DFT results

compound & symmetry & observed & functional & result \\
\hline
GeNi3 & Fm-3m, #225 & - & r²SCAN & average QTAIM atomic volume of Ni 10.6 Å³; average QTAIM atomic volume of Ge 12.6 Å³ \\
rock-salt europium monoxide & - & volume = 17.01 Å³/atom (diffraction) & RPBE & mean atomic volume 16.9 Å^3/atom \\